DFT results

| Crystal | Symmetry | System | experiment | Method | Result |
|---|---|---|---|---|---|
| PtCuAsS2 | Cmc21 | +2.4% uniaxial strain along [010] | PtCuAsS2 (Cmc21): a = 3.756, b = 15.876, c = 5.852 Å (diffraction, on the paper's own axes); unstrained PtCuAsS2 (daomanite, Ama2): density = 7.57 g/cm³ | r²SCAN | unit cell dimension a 3.724 Å; b-axis lattice constant 16.21 Å; c lattice constant 5.854 Å; mass per unit volume 7.476 g/cm³; average nearest-neighbor distance 2.299 Å; shortest As nearest-neighbour distance 2.282 Å |
| tetragonal CoNi2Ge6 (cobalt nickel germanide) | I4/mmm | -1% (001) biaxial strain | - | GGA-PBE | unit cell dimension a 4.009 Å; c lattice constant 17.37 Å; mass per unit volume 7.282 g/cm³; average nearest-neighbor distance 2.461 Å; shortest Ni nearest-neighbour distance 2.472 Å; maximum distance from Ni to its first-shell neighbors 2.493 Å |
| monoclinic Au4N3Cl3 | C2 | - | - | GGA-PBEsol | unit cell dimension a 11.88 Å; b-axis lattice constant 5.601 Å; c lattice constant 6.858 Å; mass per unit volume 8.318 g/cm³; average nearest-neighbor distance 2.121 Å; lattice angle β of the conventional cell 125.0 degrees |
| monoclinic Hf3NbTi2C6 (hafnium niobium titanium carbide) | C2/m | - | - | GGA-PBE | unit cell dimension a 16.61 Å; b-axis lattice constant 3.199 Å; c lattice constant 5.533 Å; mass per unit volume 9.539 g/cm³; average nearest-neighbor distance 2.239 Å; lattice angle β of the conventional cell 109.5 degrees |
| 6H-SiC | P63mc | +2.4% biaxial strain in the (11-20) plane | unstrained SiC (6H, P63mc): density = 3210 kg/m³ (300 K); unstrained SiC (α, P63mc): a = 3.08, c = 15.1 Å (298 K) | GGA-PBEsol | unit cell dimension a 3.131 Å; c lattice constant 15.48 Å; mass per unit volume 3.089 g/cm³; average nearest-neighbor distance 1.901 Å; shortest Si nearest-neighbour distance 1.901 Å; maximum distance from Si to its first-shell neighbors 1.934 Å |
| B2 rhodium aluminide | Pm-3m | - | a = 2.99 Å (CsCl type), density = 8.1 g/cm³ (X-ray) | GGA-PBEsol | unit cell dimension a 2.972 Å; mass per unit volume 8.219 g/cm³; average nearest-neighbor distance 2.574 Å; shortest Al nearest-neighbour distance 2.574 Å; maximum distance from Al to its first-shell neighbors 2.574 Å |
| Mo | Im-3m | +2% uniaxial strain along [111] | unstrained Mo (Im-3m): density = 10.1 g/cm³ (293 K); unstrained Mo (bcc, Im-3m): a = 3.147 Å (polycrystal, foil, (211) peak, X-ray diffraction) | GGA-PBEsol | unit cell dimension a 3.136 Å; mass per unit volume 10.34 g/cm³; average nearest-neighbor distance 2.700 Å; shortest Mo nearest-neighbour distance 2.700 Å; maximum distance from Mo to its first-shell neighbors 2.764 Å; mean transverse strain ε_trans -0.670 % |
| monoclinic Ba-Mg-Bi compound BaMg2Bi2 | C2/m | - | BaMg2Bi2 (Al2CaSi2 type, P-3m1): density = 5.95 g/cm³ (X-ray density) | GGA-PBEsol | unit cell dimension a 8.396 Å; b-axis lattice constant 4.859 Å; c lattice constant 8.164 Å; mass per unit volume 6.022 g/cm³; average nearest-neighbor distance 3.068 Å; average bond length from Bi to its 4 closest atoms 2.957 Å |
| antifluorite magnesium silicide | - | - | a = 6.34 Å (300 K), density = 1.9 g/cm³ | GGA-PBEsol | unit cell dimension a 6.325 Å; mass per unit volume 2.014 g/cm³; average nearest-neighbor distance 2.739 Å |
| MgHgS2 | P-4m2 | -2% biaxial strain in the (001) plane | - | GGA-PBEsol | unit cell dimension a 4.030 Å; c lattice constant 5.827 Å; mass per unit volume 5.072 g/cm³; average nearest-neighbor distance 2.463 Å; shortest S nearest-neighbour distance 2.438 Å; maximum distance from S to its first-shell neighbors 2.536 Å |
| SnSiO4 | I-4 | -2.4% uniaxial strain along [001] | - | r²SCAN | unit cell dimension a 5.299 Å; c lattice constant 7.593 Å; mass per unit volume 3.284 g/cm³; average nearest-neighbor distance 1.677 Å; shortest Si nearest-neighbour distance 1.625 Å; maximum distance from Si to its first-shell neighbors 1.625 Å |
| hexagonal LiNbO2 (lithium niobite) | P63/mmc | - | a = 2.906, c = 10.447 Å (hexagonal, X-ray powder diffraction) | GGA-PBEsol | unit cell dimension a 2.892 Å; c lattice constant 10.39 Å; mass per unit volume 5.818 g/cm³; average nearest-neighbor distance 2.110 Å; shortest O nearest-neighbour distance 2.105 Å; maximum distance from O to its first-shell neighbors 2.126 Å |
| WMoN2 | Imm2 | - | - | GGA-PBEsol | unit cell dimension a 2.845 Å; b-axis lattice constant 5.697 Å; c lattice constant 4.928 Å; mass per unit volume 12.80 g/cm³; average nearest-neighbor distance 2.154 Å |
| monoclinic InAlPAs | Pm | substitutional germanium impurity at the arsenic site (site 2 of 3), 1 out of 6 | - | GGA-PBE | unit cell dimension a 5.815 Å; b-axis lattice constant 4.134 Å; c lattice constant 12.42 Å; ⟨dNN⟩ (dopant site, 4-fold coordination) 2.557 Å; relative variation of the volume per atom 0.352 % |
| antifluorite lithium telluride | - | - | a = 6.51 Å (cF12), density = 3.39 g/cm³ (fluorite, X-ray) | GGA-PBEsol | unit cell dimension a 6.448 Å; mass per unit volume 3.506 g/cm³; average nearest-neighbor distance 2.792 Å; shortest Li nearest-neighbour distance 2.792 Å; maximum distance from Li to its first-shell neighbors 2.792 Å |
| MgZnO2 | P3m1 | +4.5% uniaxial strain along [0001] | - | GGA-PBEsol | unit cell dimension a 3.224 Å; c lattice constant 5.361 Å; mass per unit volume 4.187 g/cm³; average nearest-neighbor distance 1.982 Å; shortest O nearest-neighbour distance 1.970 Å; maximum distance from O to its first-shell neighbors 2.009 Å |